Compound	Symmetry	Case	Theory	Result	expt.
BF4K	R3m	-	GGA-PBE	volume per atom 15.4 Å3/atom	BF4K (Pnma): volume = 13.90 Å³/atom (diffraction)
CHfN2Zr2	I4mm	-	MACE-MPA-0 (machine-learned potential)	E_form -1.55 eV/atom	-
Ho2InTc	Fm-3m	-	a learned potential, quasi-harmonic to first order, on a structure that the potential relaxed and DFT didn't	orientationally averaged coefficient of linear thermal expansion α at 300 K from a machine-learned interatomic potential 10.0 10⁻⁶/K; mean linear thermal expansion coefficient from 300 to 1000 K predicted by a machine-learning potential 10.2 10⁻⁶/K; Grüneisen γ (300 K, ML potential) 1.51; (∂P/∂T)_V at 300 K from a machine-learned interatomic potential 2.75 MPa/K; lattice thermal expansion coefficient (1/a)(da/dT) at 300 K with an ML potential 10.0 10⁻⁶/K; αb (300 K, MLIP) 10.0 10⁻⁶/K	-
Mo6C2H	P-31m	-	r²SCAN	mass per unit volume 9.20 g/cm^3; energy relative to competing phases 77 meV per atom; atomization energy per atom 5.74 eV/atom; total density of states (TDOS) at EF 0.54 per eV per atom	-
Li2RuZn3	P-3m1	-	r²SCAN	mass per unit volume 6.37 g/cm^3; atomization energy per atom 2.48 eV/atom; total density of states (TDOS) at EF 0.31 per eV per atom	-
F3OV	Cmcm	-	r2SCAN+D4	mass per unit volume 3.56 g/cm^3	F3OV (phase not stated): density = 2.459 g/cm³ (293 K, pycnometry)
B2FeIr4Sc2Si	P4/mbm	-	r²SCAN	E_form -0.88 eV/atom	-
Cl2GeH2	Cmc2_1	-	r2SCAN+D4	E_form -0.55 eV/atom	-
Be2CoO3	Cc	-	r²SCAN	maximum local magnetic moment 2.29 Bohr magnetons; net magnetization 0.00 T; FM stabilisation energy against the most favourable competing order -79.8 meV per magnetic atom	-
CdGeS3	I-42d	-	r²SCAN	net magnetization 0.00 μ_B/atom	-
CuHf2N3	Cmc2_1	-	HSE	E_form -1.08 eV/atom	-
AsCd4Se4Tl	Imm2	-	r2SCAN+rVV10	mass per unit volume 6.02 g/cm^3; energy relative to competing phases 55 meV per atom; atomization energy per atom 2.69 eV/atom	-
Mg2N2Sr	P-3m1	-	LDA	calculated smallest valence-to-conduction band gap at the same k-point 1.849 eV	-
vacancy-ordered double perovskite Cs2I6Te	-	-	r²SCAN	volume per atom 46.9 Å3/atom	-
scrutinyite-type O2Sn	-	-	r²SCAN	volume per atom 11.9 Å3/atom	O2Sn (P42/mnm): volume = 11.92 Å³/atom (diffraction)
AuI4NaO12	P1	-	r²SCAN	net magnetization 0.00 μ_B/atom	-
As2Ga2InN	P3m1	-	GGA-PBEsol	E_form -0.05 eV/atom	-
N3Si2Zr	P-3m1	-	PET-OMat-S (machine-learned potential)	lowest zone-centre optic mode frequency (negative when imaginary) 81.21 1/cm	-
antifluorite Na2S	-	-	r²SCAN	mass per unit volume 1.88 g/cm^3; energy relative to competing phases -602 meV per atom; atomization energy per atom 2.98 eV/atom	density = 1.856 g/cm³ (293 K), cohesive energy = 2.94 eV per atom (heats of formation)
lithium-doped CuInSe2 with a dopant concentration of 10^18.5 cm⁻³, annealed at 350 °C after growth at 350 °C, an anion share of 1, a copper share of 0.6 and a hydrogen partial pressure of 10^−2 bar	-	-	r2SCAN	log10 of the hole concentration in cm⁻³ 21.09; acceptor ionization energy 0.0386 eV; decimal logarithm of the compensation charge density in cm⁻³ 18.62	-
GeTe2	I-42d	-	HSE	calculated minimum vertical gap between the valence and conduction bands 1.59 eV	-
CuSnNbS5	P21/m	-	r2SCAN+rVV10, averaged at 300 K	avg. mh* 1.41 m_e	-
BBe2CuS4	I-4	temperature: 600, bands: hse06, carriers: holes, doping: 19	AMSET (r2SCAN's bands fitted to HSE06's, with spin-orbit coupling)	AMSET hole drift mobility at T = 600 K 33 cm²/(V s); AMSET hole mobility along the second-best axis at 600 K 34 cm²/(V s); relative contribution of polar optical phonons to hole scattering in the pure crystal at 600 K 84 %; inverse hole lifetime due to polar phonons in the impurity-free crystal at 600 K 56.5 per ps; hole mobility at p = 10¹⁹ cm⁻³ and 600 K (AMSET) 22 cm²/(V s); hole conductivity σp from AMSET (10¹⁹ holes/cm³, 600 K) 35 S/cm	-
hexagonal GaN	-	-2.25% biaxial strain parallel to (0001)	GW (G0W0@PBEsol)	calculated smallest valence-to-conduction band gap at the same k-point 3.273 eV	unstrained GaN (hexagonal, P63mc): band gap = 3.44 eV (298 K)
β-N4Si3	-	-	r²SCAN	highest hole effective mass in any crystal direction 1.85 m_e; separation ΔE between the top valence band and the next lower band at the hole band edge 1.17 eV; smallest splitting between the lowest and next conduction bands near the conduction band minimum 0.20 eV; smallest separation ΔE_min to the next band for near-edge hole states 0.52 eV; energy of the lowest opposite-spin conduction state above the conduction band minimum 0.00 eV; energy separation between the VBM and the opposite-spin valence band edge 0.00 eV	-
MgCd3Se4	P-43m	-	r2SCAN+rVV10	E_form -0.91 eV/atom	-
Cs3VTe2S2	Fmm2	-	r²SCAN	electronic contribution to the dielectric constant 4.17	-
Mn4O5Zn	I-4	-	PBE+U	mass per unit volume 4.46 g/cm^3	-
AgInSeTe	Pmm2	-	MACE-MPA-0 (machine-learned potential)	Debye temperature (elastic) 152.8 K	-
F2KNb3O4	Cm	NSP calculation	r²SCAN	volume per atom 15.4 Å3/atom	-
AlGeMg	Pnma	NSP calculation	r²SCAN	E_form -0.08 eV/atom	-
wurtzite-derived N3SbZn2	-	-	r2SCAN+rVV10	calculated VBM–CBM gap 0.63 eV	N3SbZn2 (alloy, P63mc): band gap = 1.55 eV (film, 4.25 K, near-band-edge photoluminescence)